In4P3Sb [Amm2, no. 38]
functional: SOGGA
remark: without LO-TO splitting
highest phonon wavenumber at q = 0 (without LO–TO splitting): 308 cm⁻¹

CH3NH3TlGe2Cl6 [P1, no. 1], carriers: holes
functional: HSE06 with spin-orbit coupling where it matters, at 300 K
HSE06 density-of-states hole mass mdh: 0.55 m_e

Zr5Te4(120) surface [I4/m, no. 87]
functional: r²SCAN
specific surface energy: 0.6 J/m²

TaNb2Pt3 [Pmma]
functional: r²SCAN
reflectance at 450 nm: 55 %
reflectance at 550 nm: 63 %
reflectance at 633 nm: 64 %
reflectance at 650 nm: 64 %

CdHg2In3Sb3Te3 [Cm, no. 8]
functional: B3PW91
computed VBM–CBM gap: 0.7 eV

Sr6Mn5O15 [R32, no. 155]
functional: r2SCAN+U shifted to the HSE06 gap
ordinary-ray index of refraction at a wavelength of 589 nm: 2.13
index of refraction for c-polarized light (589 nm): 2.34

LaCu3Se3 [R-3, no. 148]
functional: r²SCAN
volume per atom: 21 Å^3/atom

RbTa3O6(SeO3)2 [P-3m1, no. 164]
functional: r²SCAN
m*_DOS (electrons): 1.9 m_e
Nc at 300 K: 6.4e+19 cm^-3
energy distance from the lowest conduction band to the next: 0.15 eV
effective mass of holes: 2.9 m_e
hole density-of-states effective mass: 3.8 m_e
effective density of states for holes at T = 300 K: 1.9e+20 cm^-3

BiOBr monolayer contacted by Ag(100)
functional: r2SCAN+rVV10
work of adhesion W_adh for rigid separation: 0.427 J/m²
interlayer spacing at the contact: 2.866 Å
WF of the contact: 4.292 eV

C4H10N2S4 [P21/c, no. 14]
functional: r2SCAN+D4
computed VBM–CBM gap: 0.6 eV

La2RuRh3Si2P2 [C2]
functional: r²SCAN
average nearest-neighbor distance around Ru (CN = 4): 2.378 Å
average nearest-neighbor distance around Rh (CN = 4): 2.417 Å

Pb2ZrTiO6 [R3m, no. 160], N at the O position (NO), 9b site (0.18, 0.82, 0.8), under growth conditions most favorable to the defect
functional: r2SCAN with HSE06 band edges
formation energy for EF in the middle of the band gap: 2.68 eV

LaCu2Ga [P63/mmc, no. 194]
functional: r²SCAN
average QTAIM charge of La: 1.41 e
average QTAIM charge of Cu: -0.54 e
average QTAIM charge of Ga: -0.34 e

Ge3Si3C2 [Pmm2], -3.6% uniaxial strain along [001]
functional: r²SCAN
a-axis lattice constant: 3.557 Å
b-axis lattice constant: 3.602 Å
lattice constant c: 9.739 Å
ρ: 4.340 g/cc
⟨dNN⟩: 2.127 Å
d_min(Si–first shell): 2.018 Å

Rb2ScInBr6 [R-3, no. 148]
functional: r2SCAN+rVV10
m*_DOS (electrons): 3.2 m_e
Nc at 300 K: 1.4e+20 cm^-3
energy distance from the lowest conduction band to the next: 0.09 eV
effective mass of holes: 1.1 m_e
hole density-of-states effective mass: 2.3 m_e
effective density of states for holes at T = 300 K: 8.8e+19 cm^-3

kesterite-type Cu2ZnSnS4, under uniaxial strain of +3% in the [001] direction
functional: WC
strain energy: 2.987 meV atom⁻¹
uniaxial stress σ (positive in tension): 1.641 GPa

HfO2 [Pca21], Al on Hf's site next to F on O's site
functional: HSE
metastable E(0/-) - E_VBM: 5.74 eV
metastable E_CBM - E(0/-): 0.35 eV
metastable E(-/2-) - E_VBM: 5.42 eV
metastable E_CBM - E(-/2-): 0.67 eV

La2Bi [I4/mmm]
functional: r²SCAN
computed VBM–CBM gap: 0.0 eV

Pd3PtGa [Pnma]
functional: r²SCAN
Pd-4d N(EF) per eV per Pd atom: 0.80
Pt-5d N(EF) per eV per Pt atom: 0.84
Ga-4s N(EF) per eV per Ga atom: 0.12
Ga-4p N(EF) per eV per Ga atom: 0.19

SmYGe2 [Cmcm, no. 63]
functional: r²SCAN
remark: 4f moments left out; the magnetic order is undecided
net spin moment: 0.0 μB per atom

Zr4CoCu [I422], (211) surface
functional: r²SCAN
specific surface energy: 1.7 J/m²

C12H12N2Te2 [P-1, no. 2]
functional: rVV10
volume per atom: 11 Å^3/atom
experimental value: volume 11.63 Å³/atom (93 K, diffraction)

HgZnSTe [R3m, no. 160]
functional: WC
volume per atom: 27 Å^3/atom

C8H30N4O24Sc2 [P-1, no. 2]
functional: r2SCAN+rVV10
computed VBM–CBM gap: 3.9 eV

Mg2Al3Si2 [C2/m, no. 12]
functional: r²SCAN
λ at the reflectance dip: 510 nm
reflectance R(λ_dip): 66 %

Pt6AuAl [P4/mmm, no. 123]
functional: r²SCAN
remark: metallic, and in good metals electrons carry most of the heat
bulk-to-shear modulus ratio: 4.27
longitudinal sound velocity: 4.09 km/s
shear wave velocity: 1.73 km/s
average acoustic velocity: 1.95 km/s
Debye characteristic temperature: 234 K
amorphous limit of the lattice thermal conductivity: 0.68 W/m·K

CsPbI2Br [Pnma, no. 62]
functional: optB86b-vdW
formation energy per atom: -1.1 eV per atom

MgZr2Pt [P4mm, no. 99]
functional: r²SCAN
K0: 98 GPa

α-Zr2N2S(11-20) surface, film 3.6 angstroms in thickness
functional: HSE
surface electron affinity (EA): 3.5 eV

L12 Fe3Pt, +3% equibiaxial strain in (111), other strain components zero
functional: GGA-PBEsol
lowest optical phonon frequency at Γ (imaginary shown as negative): 121.5 cm⁻¹

La4PdIn [F-43m, no. 216]
functional: r²SCAN
abs(CQ) for In: 148 MHz
highest-frequency In NQR line: 24.6 MHz

Ga2TiO2 [Pmma, no. 51]
functional: r²SCAN
computed VBM–CBM gap: 0.0 eV